Simulation summary

| compound | space group | case | functional | result | experimental value |
|---|---|---|---|---|---|
| Bi1 Mg1 O6 Rh2 | No. 146 | - | DFT (r2SCAN) | unit-cell parameter a 5.400 Å; unit-cell parameter c 13.57 Å | - |
| Mo1 Ni5 Pt6 | No. 71 | - | DFT-PBEsol | unit-cell parameter a 3.799 Å; b-axis lattice constant 7.276 Å; unit-cell parameter c 11.42 Å; theoretical density 16.41 g cm⁻³; average nearest-neighbor distance 2.610 Å; smallest interatomic separation 2.601 Å | - |
| Fe6 Si1 Sn1 | No. 123 | uniaxial strain ∥ [110]: +1.2% | DFT-PBEsol | unit-cell parameter a 3.985 Å; unit-cell parameter c 5.990 Å; theoretical density 8.412 g cm⁻³; average nearest-neighbor distance 2.456 Å; shortest Fe–X distance (X in the first shell) 2.417 Å; largest Fe–ligand distance in the first coordination shell 2.995 Å | - |
| Ca4 Ir1 O6 | No. 167 | substitutional Sn impurity at the Ir site, site fraction 1/4 | DFT (r2SCAN) | unit-cell parameter a 9.367 Å; unit-cell parameter c 11.19 Å; mean distance between the dopant and its 6 nearest neighbours 2.066 Å; ΔV/V (per-atom volumes) 1.406 % | - |
| orthorhombic stannous sulfide | No. 62 | - | DFT (r2SCAN) | unit-cell parameter a 11.39 Å; b-axis lattice constant 3.957 Å; unit-cell parameter c 4.548 Å; theoretical density 4.885 g cm⁻³; average nearest-neighbor distance 2.634 Å; shortest S–X distance (X in the first shell) 2.634 Å | a = 11.188, b = 3.977, c = 4.318 Å (295 K, powder XRD, on the paper's own axes), density = 5.22 g/cm³ (orthorhombic, 298 K) |
| Co2 Sn1 Zr2 | No. 65 | - | DFT-PBEsol | unit-cell parameter a 3.856 Å; b-axis lattice constant 13.38 Å; unit-cell parameter c 3.298 Å; theoretical density 8.179 g cm⁻³; average nearest-neighbor distance 2.552 Å | - |
| Cd2SiO4 | Fddd | - | rev-vdW-DF2 | unit-cell parameter a 6.043 Å; b-axis lattice constant 9.861 Å; unit-cell parameter c 11.912 Å | a = 6.011 Å (single crystal, single-crystal X-ray diffraction, on the paper's own axes) |
| Ac1 Cs1 Se1 Te1 | No. 160 | uniaxial strain ∥ [11-20]: -0.5% | DFT (r2SCAN) | unit-cell parameter a 4.736 Å; unit-cell parameter c 26.46 Å; theoretical density 5.508 g cm⁻³; average nearest-neighbor distance 3.348 Å; shortest Te–X distance (X in the first shell) 3.344 Å; largest Te–ligand distance in the first coordination shell 3.347 Å | - |
| B2 Ga2 N3 P1 | No. 160 | - | DFT (r2SCAN) | unit-cell parameter a 3.064 Å; unit-cell parameter c 30.18 Å; theoretical density 4.752 g cm⁻³; average nearest-neighbor distance 1.724 Å | - |
| Cu3 S4 Zr1 | No. 215 | - | DFT (r2SCAN) | unit-cell parameter a 5.546 Å; theoretical density 3.991 g cm⁻³; average nearest-neighbor distance 2.397 Å; shortest Cu–X distance (X in the first shell) 2.400 Å; largest Cu–ligand distance in the first coordination shell 2.400 Å | - |
| As1 Ga2 O8 Ta1 | No. 65 | - | DFT (r2SCAN) | unit-cell parameter a 6.301 Å; b-axis lattice constant 6.522 Å; unit-cell parameter c 5.947 Å; theoretical density 7.111 g cm⁻³; average nearest-neighbor distance 1.888 Å; shortest As–X distance (X in the first shell) 1.834 Å | - |
| In3 Ru1 | No. 136 | - | rev-vdW-DF2 | unit-cell parameter a 7.041 Å; unit-cell parameter c 7.302 Å | a = 6.995, c = 7.236 Å (powder X-ray diffraction) |
| MnGa2Se4 | I-4 | spins parallel | DFT-PBEsol | unit-cell parameter a 5.592 Å; unit-cell parameter c 10.81 Å; theoretical density 5.013 g cm⁻³; average nearest-neighbor distance 2.433 Å | MnGa2Se4 (I-4): a = 5.676, c = 10.76 Å (diffraction) |
| orthorhombic silicon(IV) sulfide | - | - | BEEF-vdW | unit-cell parameter a 5.753 Å; b-axis lattice constant 10.473 Å; unit-cell parameter c 5.578 Å | a = 5.564 Å (structure determination, on the paper's own axes) |
| rock-salt lithium fluoride | - | - | BLYP | unit-cell parameter a 4.083 Å | a = 4.026 Å |
| IrCu2Ni | I4/mmm | - | DFT-PBEsol | unit-cell parameter a 3.606 Å; unit-cell parameter c 7.326 Å; theoretical density 13.18 g cm⁻³; average nearest-neighbor distance 2.550 Å; shortest Cu–X distance (X in the first shell) 2.550 Å; largest Cu–ligand distance in the first coordination shell 2.570 Å | - |
| BaCu2S2 | I4/mmm | -1.5% uniaxial strain along [110] | DFT (r2SCAN) | unit-cell parameter a 3.874 Å; unit-cell parameter c 12.68 Å; theoretical density 5.737 g cm⁻³; average nearest-neighbor distance 2.558 Å; shortest Ba–X distance (X in the first shell) 3.237 Å; largest Ba–ligand distance in the first coordination shell 3.289 Å | unstrained BaCu2S2 (I4/mmm): a = 3.91 Å |
| Be2Cd2Zn3S7 | Cm | - | DFT (r2SCAN) | unit-cell parameter a 12.57 Å; b-axis lattice constant 3.757 Å; unit-cell parameter c 11.55 Å | - |
| Cd2HgZn5S8 | Cm | - | DFT (r2SCAN) | unit-cell parameter a 14.66 Å; b-axis lattice constant 3.918 Å; unit-cell parameter c 13.72 Å; β angle of the conventional unit cell 118.2 deg | - |
| rubidium hexafluorogermanate (Rb2GeF6) | No. 186 | substitutional Ra impurity at the Rb site (site 1 of 2), site fraction 1/8 | hybrid DFT (HSE06) | unit-cell parameter a 6.055 Å; unit-cell parameter c 9.759 Å; mean distance between the dopant and its 12 nearest neighbours 3.004 Å; ΔV/V (per-atom volumes) 0.297 % | - |
| As1 Mo1 P1 Ta1 | No. 44 | - | DFT (r2SCAN) | unit-cell parameter a 3.310 Å; b-axis lattice constant 3.374 Å; unit-cell parameter c 11.40 Å; theoretical density 9.987 g cm⁻³; average nearest-neighbor distance 2.506 Å | - |
| indium sesquitelluride (In2Te3) | No. 36 | - | HSE06+D3 | unit-cell parameter a 4.381 Å; b-axis lattice constant 21.83 Å; unit-cell parameter c 7.143 Å; theoretical density 5.955 g cm⁻³; average nearest-neighbor distance 2.806 Å; shortest Te–X distance (X in the first shell) 2.746 Å | In2Te3 (cubic, F-43m): density = 5.75 g/cm³ (298 K) |
| D022 TaPd3 | - | - | DFT (r2SCAN) | unit-cell parameter a 3.894 Å; unit-cell parameter c 8.007 Å | a = 3.88, c = 7.978 Å (D022) |
| Mn2 Si1 Sn3 Zr3 | No. 193 | - | DFT-PBE | unit-cell parameter a 8.492 Å; unit-cell parameter c 5.707 Å | - |
| C7 Hf5 Ti2 | No. 12 | - | DFT (r2SCAN) | unit-cell parameter a 5.592 Å; b-axis lattice constant 3.229 Å; unit-cell parameter c 18.46 Å | - |
| perovskite sodium trifluoromanganate | - | - | OFR2 | unit-cell parameter a 5.723 Å; b-axis lattice constant 7.904 Å; unit-cell parameter c 5.458 Å | a = 5.747, b = 8.004, c = 5.548 Å (diffraction, on the paper's own axes) |
| CuGe2As3 | Cm | - | DFT (r2SCAN) | unit-cell parameter a 6.880 Å; b-axis lattice constant 11.83 Å; unit-cell parameter c 3.969 Å; theoretical density 5.455 g cm⁻³; average nearest-neighbor distance 2.376 Å; mean separation ⟨d⟩ between arsenic and its 4 closest neighbors 2.429 Å | - |
| Li1 O8 W2 Yb1 | No. 13 | - | revPBE+D3 | unit-cell parameter a 4.980 Å; b-axis lattice constant 5.918 Å; unit-cell parameter c 10.872 Å; angle β between lattice vectors a and c 114.66 deg | - |
| K3TaSeTe3 | R3m | +1% uniaxial strain along [0001] | hybrid DFT (HSE06) | unit-cell parameter a 12.26 Å; unit-cell parameter c 7.165 Å; theoretical density 4.056 g cm⁻³; average nearest-neighbor distance 2.804 Å; shortest Se–X distance (X in the first shell) 2.360 Å; largest Se–ligand distance in the first coordination shell 2.360 Å | - |
| Ge4 Pb1 Sn1 | No. 44 | - | DFT (r2SCAN) | unit-cell parameter a 4.208 Å; b-axis lattice constant 12.85 Å; unit-cell parameter c 6.106 Å; theoretical density 6.199 g cm⁻³; average nearest-neighbor distance 2.548 Å; shortest Sn–X distance (X in the first shell) 2.656 Å | - |
| Si1 Sn1 | No. 8 | 3 GPa | DFT (r2SCAN) | unit-cell parameter a 13.84 Å; b-axis lattice constant 4.147 Å; unit-cell parameter c 5.937 Å; theoretical density 4.733 g cm⁻³; average nearest-neighbor distance 2.458 Å; shortest Sn–X distance (X in the first shell) 2.562 Å | - |
| MgCd4Se2Te3 | R3m | - | DFT (r2SCAN) | unit-cell parameter a 4.507 Å; unit-cell parameter c 55.11 Å; theoretical density 5.215 g cm⁻³; average nearest-neighbor distance 2.730 Å | - |